Computed values

When Rb$_{2}$ZrTe$_{3}$ (rubidium zirconium telluride) (space group P2$_{1}$/c, No. 14) is calculated with DFT (r2SCAN), the shear modulus is 5 GPa and the Young's modulus is 14 GPa. When intermetallic CaPd$_{5}$Ga$_{7}$ (space group Imm2, No. 44) is calculated with DFT (r2SCAN), the resistivity times mean free path along worst axis is 24.3 ×10⁻¹⁶ Ω m². When CrIrCl$_{6}$ (chromium iridium chloride) (space group C2, No. 5) is calculated with r²SCAN+U+rVV10, the volume is 22.1 Å³/atom. We ran r²SCAN+rVV10 on an Im$\bar{3}$m Li(110)/Pm$\bar{3}$m YAg(110) stack and found that its work of separation is 1.44 J/m², its shortest distance across is 2.68 Å and its contact potential is -0.0121 eV. When intermetallic Ca$_{2}$MgSn$_{2}$ (space group P4/mbm, No. 127) is calculated with DFT (r2SCAN), the net spin moment (with spin-orbit coupling) is 0.39 μB per formula unit. We ran r²SCAN+rVV10 on C$_{12}$H$_{14}$Cl$_{2}$ (space group P2$_{1}$/c, No. 14) and found that its bulk over shear modulus is 1.76, its longitudinal sound speed is 3.88 km/s, its transverse sound speed is 2.21 km/s, its mean sound speed is 2.45 km/s, its Debye temperature is 349 K and its minimum lattice thermal conductivity is 1.1 W/(m K). We ran hybrid DFT (HSE06) on Cs$_{2}$AlH$_{5}$ (cesium aluminum hydride) (space group P4/mmm, No. 123) and found that its density is 3.117 g/cm³, its mean distance to the nearest neighbour is 2.080 Å, its lattice constant a is 6.396 Å, its lattice constant c is 3.879 Å and its mean distance from the H site to its first shell of neighbours is 1.800 Å. We ran r²SCAN+rVV10 on Rb3CeSc2Te6 (space group C2/m) and found that its field gradient Vzz (Sc) is 0.09 ×10²¹ V/m², its field gradient's asymmetry (Sc) is 0.03, its quadrupole coupling size (Sc) is 0.481 MHz and its highest NQR line (Sc) is 0.103 MHz. We ran DFT (PBEsol) on Si$_{6}$C$_{4}$SnGe (space group Cm, No. 8) and found that its bulk modulus is 109 GPa. When AgGaSiSe$_{4}$ (space group I$\bar{4}$, No. 82) is calculated with DFT (r2SCAN), the calculated smallest direct gap is 2.345 eV. We ran DFT (r2SCAN) on TiFe2Pt8 (space group C2/m) and found that its sizes of spin moments (with spin-orbit coupling, Ti) is 0.19 μB, its sizes of spin moments (with spin-orbit coupling, Fe) is 3.41 μB and its net spin moment (with spin-orbit coupling) is 7.77 μB per formula unit. We ran r²SCAN+rVV10 on MgPb3S2Se2 (space group R-3m) and found that its mean electron effective mass is 0.26 m_e. We ran DFT (r2SCAN) on intermetallic Nb$_{5}$Rh$_{6}$Cu (space group Immm, No. 71) and found that its states at the Fermi level per eV per atom of its element (Nb 4d) is 0.80, its states at the Fermi level per eV per atom of its element (Rh 4d) is 0.44 and its states at the Fermi level per eV per atom of its element (Cu 3d) is 0.22. When PtSSe (space group R3m, No. 160) (R3m order with 50% unlike pairs) is calculated with PET-OMat-S (machine-learned potential) (remark: doubtful: it includes the strain energy of another functional's geometry), the energy relative to the R-3m order with 25% unlike pairs is -4.725 meV/atom. When Sc$_{6}$MnSb$_{2}$ (scandium manganese antimonide) (space group P$\bar{6}$2m, No. 189) is calculated with DFT (r2SCAN), the field gradient Vzz (Mn) is 0.58 ×10²¹ V/m², the field gradient's asymmetry (Mn) is 0.00, the quadrupole coupling size (Mn) is 4.61 MHz, the highest NQR line (Mn) is 1.38 MHz, the field gradient Vzz (Sb) is 1.58 ×10²¹ V/m² and the field gradient's asymmetry (Sb) is 0.00. We ran DFT (r2SCAN) on orthorhombic PbHfO$_{3}$ (space group Pbam, No. 55) and found that its nearest neighbours (Hf–O) is 2.03 Å and its nearest neighbours (Pb–O) is 2.44 Å. When TiCoB (titanium cobalt boride) (space group P$\bar{6}$2m, No. 189) is calculated with DFT (r2SCAN), the states at the Fermi level per eV per atom of its element (Ti 3d) is 0.24, the states at the Fermi level per eV per atom of its element (Co 3d) is 0.44 and the states at the Fermi level per eV per atom of its element (B 2p) is 0.090. We ran DFT (r2SCAN) on intermetallic Sc$_{4}$HfRh$_{5}$ (space group P4/mmm, No. 123) and found that its field gradient Vzz (Hf) is 3.68 ×10²¹ V/m², its field gradient's asymmetry (Hf) is 0.00, its quadrupole coupling size (Hf) is 300 MHz and its highest NQR line (Hf) is 64.2 MHz. When Na2PbNiF6 (space group C2/m) is calculated with hybrid DFT (HSE06), the calculated least direct gap is 5.52 eV and the calculated band gap with spin-orbit coupling is 5.21 eV. When LiLa$_{2}$FeO$_{6}$ (lithium lanthanum iron oxide) (space group R$\bar{3}$, No. 148) (at 300 K) is calculated with r²SCAN+U, the median free path (heat carriers) is 4.2 nm, the median speed (heat carriers) is 2.4 km/s and the median lifetime (heat carriers) is 2.2 ps. We ran DFT (r2SCAN) on BaBe$_{2}$N$_{2}$ (barium beryllium nitride) (space group I4/mcm, No. 140) and found that its formation energy is -1.15 eV/atom. We ran r²SCAN+rVV10 on InNb$_{4}$Te$_{8}$ (indium niobium telluride) (space group Imm2, No. 44) (remark: elastically unstable) and found that its elastic constant (C44) is -9.6 GPa, its elastic constant (C55) is 24.1 GPa and its elastic constant (C66) is 27.6 GPa. We ran r²SCAN with HSE06 band edges on BiLu on amorphous ZrO2 (remark: a learned potential made the glass; doubtful) and found that its hole barrier is 4.345 eV. We ran DFT (r2SCAN) on intermetallic Hf$_{2}$Ti$_{3}$Rh (space group R$\bar{3}$m, No. 166) and found that its density of states within about 0.4 eV of the Fermi level is 1.170 states/eV per atom. When CdZrSi$_{2}$O$_{7}$ (space group C2, No. 5) (-4.5% uniaxial strain along [100]) is calculated with evGW@r²SCAN, the calculated smallest direct gap is 6.928 eV. When holes in Ga$_{2}$GeSe (space group I$\bar{4}$2d, No. 122) is calculated with HSE06 + spin-orbit coupling, the highest power factor over relaxation time (with a coefficient of at least 100 microvolt per K, 300 K) is 15 ×10¹⁰ W/(m K² s). We ran r²SCAN+U on CoPt$_{2}$O$_{6}$ (cobalt platinum oxide) (space group P$\bar{3}$1m, No. 162) (at 300 K) (remark: metallic, and in good metals electrons carry most of the heat; the lattice part leaves out scattering by electrons, so may be too high) and found that its lattice thermal conductivity is 21 W/(m K), its isotopically pure lattice thermal conductivity is 21 W/(m K), its lattice thermal conductivity in 100 nm grains is 12 W/(m K), its lattice thermal diffusivity is 7.2 mm²/s, its isochoric heat capacity is 2.86 MJ/(m³ K) and its heat capacity weighted anharmonic linewidth percent of frequency is 0.63. We ran r²SCANh on monoclinic Li$_{2}$CO$_{3}$ and found that its formation energy is -2.04 eV/atom. As measured, it has a formation enthalpy of -2.1 eV/atom (thermochemical compilation). When AlBN2 (space group P-4m2) (+1% biaxial strain in the (001) plane) is calculated with DFT (r2SCAN), the lattice constant a is 2.825 Å, the lattice constant c is 8.148 Å, the density is 3.360 g/cm³, the mean distance to the nearest neighbour is 1.721 Å, the shortest distance from N to its first shell of neighbours is 1.652 Å and the longest distance from N to its first shell of neighbours is 1.840 Å. We ran DD-RSH-CAM on the V_Cu defect in kesterite-type CZGeS (Wyckoff position 2c at (0, 0.5, 0.25)) and found that its transition level above valence band (0/-1) is 0.07 eV and its transition level below conduction band (0/-1) is 2.35 eV. When Ho$_{2}$CdGe$_{2}$ (holmium cadmium germanide) (space group P4/mbm, No. 127) is calculated with DFT (r2SCAN), the resistivity rise at 300 K is 0.35 % per K, the resistivity at 77 K is 7.1 μΩ cm, the resistivity of 8nm wire along best of three axes at 300 K is 47 μΩ cm, the current weighted mean free path at 300 K is 8.8 nm, the Drude lifetime at 300 K is 14 fs and the electronic thermal conductivity by Wiedemann Franz at 300 K is 19 W/(m K). We ran DFT (r2SCAN) on Ir$_{2}$HfSi (iridium hafnium silicide) (space group Cmcm, No. 63) (remark: the crystal is unstable) and found that its energy given off on taking up solid Ni is 0.45 eV per Ni atom.